First-principles data

| crystal | symmetry | case | functional | remark | result | experimental value |
|---|---|---|---|---|---|---|
| Ni3PtFe2 | P4/mmm | -1.6% equibiaxial strain in (001) | DFT (PBEsol) | - | density of electronic states g(E) within roughly 0.2 eV on either side of the Fermi level 1.002 states/eV per atom; spin polarization near the Fermi level -45.84 %; maximum atom-resolved spin moment 2.625 Bohr magnetons; E_strain 5.709 meV atom⁻¹; average in-plane stress (σxx + σyy)/2 (tensile > 0) -5.410 GPa | - |
| HgGa3Ti4 | I4/mmm | at the lattice parameters of Ti4Cu3Hg | MACE-MPA-0 (machine-learned potential) | without LO-TO splitting | top zone-centre optical mode 328 cm⁻¹ | - |
| Sr2YTaO6 | I4/m | electrons | r2SCAN+SOC | - | thermoelectric power (TEP) at 900 K with doping of 1e+18 per cubic centimetre -744 uV/K; thermoelectric power (TEP) at 900 K with doping of 1e+19 per cubic centimetre -546 uV/K; thermoelectric power (TEP) at 900 K with doping of 1e+20 per cubic centimetre -349 uV/K; thermoelectric power (TEP) at 900 K with doping of 1e+21 per cubic centimetre -161 uV/K | - |
| TcTl2Cl4F2 | C2/m | - | r2SCAN+rVV10 | - | hole effective mass along the b axis 3.1 m_0; mh* at 22° from [10−1] 5.6 m_0; mh* at 15° from [101] 11 m_0 | - |
| Ba3IrO6 | C2/m | +2.4% biaxial strain in the (010) plane | r2SCAN meta-GGA | doubtful: two programs disagree under PBEsol | magnetic moment per atom 0.3 Bohr magnetons per atom | - |
| CrCaB3O7 | Cmme | - | r2SCAN+U | - | RMS atomic displacement (Ca, a axis, 298 K) 0.093 Å; root mean square displacement (RMSD) of Ca along the crystallographic b axis at 298 K 0.093 Å; 298 K rms displacement ⟨u_c²⟩^(1/2) of calcium atoms 0.090 Å; RMS atomic displacement (Cr, a axis, 298 K) 0.056 Å; root mean square displacement (RMSD) of Cr along the crystallographic b axis at 298 K 0.049 Å; 298 K rms displacement ⟨u_c²⟩^(1/2) of chromium atoms 0.047 Å | - |
| YPtZn | Cmcm | - | r2SCAN meta-GGA | - | density of states at the Fermi level 0.46 per eV per atom | - |
| C14H15ClN2OPd | P-1 | - | r2SCAN+rVV10 | - | avg. Bader vol. (N) 11.9 Å³; avg. Bader vol. (H) 6.4 Å³; avg. Bader vol. (Pd) 22.1 Å³; avg. Bader vol. (C) 10.4 Å³; avg. Bader vol. (O) 15.1 Å³; avg. Bader vol. (Cl) 33.9 Å³ | - |
| La5Os2O12 | C2/m | - | r2SCAN meta-GGA | - | m*h,a 3.6 m_0; hole effective mass along the b axis 7.5 m_0; effective mass of holes along c* 49 m_0 | - |
| barium chromate(VI) (BaCrO4) | Pnma | - | r2SCAN meta-GGA | - | calculated bandgap 3.2 eV | band gap = 2.63 eV (powder, UV-visible diffuse reflectance) |
| Au2CuGeTe4 | I-4 | - | r2SCAN+rVV10 | - | electric field gradient asymmetry η at the tellurium nucleus 0.31 | - |
| ZnIrMgSi | P6_3mc | - | r2SCAN meta-GGA | - | imaginary part of the dielectric constant due to interband transitions at 3 eV 12; imaginary part of the dielectric constant due to interband transitions at 5 eV 10 | - |
| SnPt5Sb | P4/mmm | at 12 gigapascals | r2SCAN meta-GGA | - | a-axis length 3.939 Å; lattice parameter c 7.544 Å; theoretical density 17.25 g/cm3; average distance from each atom to its closest neighbor 2.683 Å; shortest center-to-vertex distance in the Sn coordination polyhedron 2.785 Å; maximum first-shell bond length around tin 2.815 Å | - |
| Sn3MoTi12 | Pmmm | - | r2SCAN meta-GGA | - | density of states at the Fermi level 0.72 per eV per atom | - |
| C10H24Br3HgN | P-1 | - | r2SCAN+rVV10 shifted to the HSE06 gap | - | refractive index extrapolated to infinite wavelength 1.72; optical permittivity ε_opt 2.96; refractive index n (λ = 589 nm) 1.76; long-wavelength birefringence 0.056; birefringence at 589 nm 0.067; Vd 25 | - |
| tetragonal Ti4O5(001) on top of tetragonal InGaSb2(100) [zincblende (110)] | - | - | r2SCAN+rVV10 | this method failed a lab check: work of separation | work of separation (WoS) 0.95 J m⁻² | - |
| amorphous Zr0.65Ti0.22Ta0.13O2.06 | - | - | r2SCAN+rVV10 | a learned potential made the glass; this method failed its lab check; its conductivities tend to be low | vibrational thermal conductivity at 100 K in the Allen–Feldman model 0.473 W/(m K); vibrational thermal conductivity at 150 K in the Allen–Feldman model 0.683 W/(m K); vibrational thermal conductivity at 200 K in the Allen–Feldman model 0.837 W/(m K); vibrational thermal conductivity at 250 K in the Allen–Feldman model 0.946 W/(m K); vibrational thermal conductivity at 400 K in the Allen–Feldman model 1.12 W/(m K); vibrational thermal conductivity at 500 K in the Allen–Feldman model 1.18 W/(m K) | - |
| Sr2CmO4 | Pbam | - | HSE06 hybrid DFT | - | calculated bandgap 1.8 eV | - |
| GaAgPdPt | P4mm | - | DFT (PBEsol) | - | Debye temperature (elastic) 278.0 K | - |
| ZnCuPtMg | I-4m2 | - | r2SCAN meta-GGA | - | abs(CQ) for Cu 20.4 MHz; highest ν_NQR(Cu) 10.2 MHz; Vzz at the Zn nucleus -2.03 ×10²¹ V/m²; electric field gradient asymmetry η at the zinc nucleus 0.00; abs(CQ) for Zn 6.00 MHz; highest ν_NQR(Zn) 1.80 MHz | - |
| CuNbSi | P4/nmm | - | r2SCAN meta-GGA | - | Vzz at the Nb nucleus -1.57 ×10²¹ V/m²; electric field gradient asymmetry η at the niobium nucleus 0.00; abs(CQ) for Nb 12.1 MHz; highest ν_NQR(Nb) 2.02 MHz; Vzz at the Cu nucleus 0.34 ×10²¹ V/m²; electric field gradient asymmetry η at the copper nucleus 0.00 | - |
| LaPdZnGa2 | I-4m2 | - | r2SCAN meta-GGA | - | minimum Ga–Ga interatomic distance 2.51 Å; Pd–Ga nearest-neighbor distance 2.55 Å; Zn–Ga nearest-neighbor distance 2.55 Å; La–Ga nearest-neighbor distance 3.35 Å | - |
| Ir2Ti2La | I4/mmm | (101) slab, outermost layer Ti, subsurface Ir | r2SCAN meta-GGA | - | work function 3.5 eV | - |
| Mg8Cu16AgGe7Te32 | I-42m | - | r2SCAN+rVV10 | - | theoretical density 5.47 g/cm3; decomposition energy (negative if stable) 49 meV atom⁻¹; cohesive energy per atom 3.30 eV atom⁻¹; electronic density of states at the Fermi level N(EF) 0.24 per eV per atom | - |
| ordered AgInTe0.5Se1.5 | C2 | n-type carriers | r2SCAN+SOC | The undoped crystal's own electrons and holes change the coefficient by 10 μV/K or more up to 10¹⁸ per cm³ at 900 K, and the second set's often at heavier doping and lower temperature too. Those values hang on the gap, and on giving electrons and holes the same relaxation time. r2SCAN usually makes a gap too narrow. HSE06 gives these bands a gap of 0.85 eV | thermoelectric power (TEP) at 900 K with doping of 1e+18 per cubic centimetre -198 uV/K; thermoelectric power (TEP) at 900 K with doping of 1e+19 per cubic centimetre -148 uV/K | - |
| AgTiF6 | P-1 | +1.5% equibiaxial strain in (001) | HISS | - | wavenumber of the lowest-lying optical phonon at the Brillouin zone centre (negative if imaginary) 29.95 cm⁻¹ | - |
| C16H14N2O10 | P-1 | - | r2SCAN+rVV10 | - | 2p-projected electron count per C site in the occupied bands 2.5; C 2p-band center vs. VBM (occupied states) -5.18 eV; 1s-projected electron count per H site in the occupied bands 0.5; H 1s-band center vs. VBM (occupied states) -6.62 eV; 2p-projected electron count per O site in the occupied bands 4.7; O 2p-band center vs. VBM (occupied states) -4.27 eV | - |
| Zn2CuMgSe4 | I-42m | - | r2SCAN meta-GGA | - | wavenumber of the lowest-lying optical phonon at the Brillouin zone centre (negative if imaginary) 73.51 cm⁻¹ | - |
| ZnZrN2 | I-42d | - | TASK | - | calculated bandgap 2.8 eV | - |
| K2B2S7 | C2/c | - | r2SCAN meta-GGA | - | convex hull distance ΔE_hull 0.0 meV atom⁻¹; cohesive energy per atom 3.93 eV atom⁻¹; theoretical density 2.13 g/cm3 | - |
| PdRb2P2 | Cmcm | 300 K | r2SCAN+rVV10 | - | ω at 50% κph accumulation (100 nm grains) 42 cm⁻¹; ω at 90% κph accumulation (100 nm grains) 129 cm⁻¹ | - |
| Ta2RuAu | I4/mmm | - | r2SCAN meta-GGA | - | reflectance at a wavelength of 450 nm 56 %; reflectance at a wavelength of 550 nm 63 %; reflectance at a wavelength of 633 nm 62 %; reflectance at a wavelength of 650 nm 62 % | - |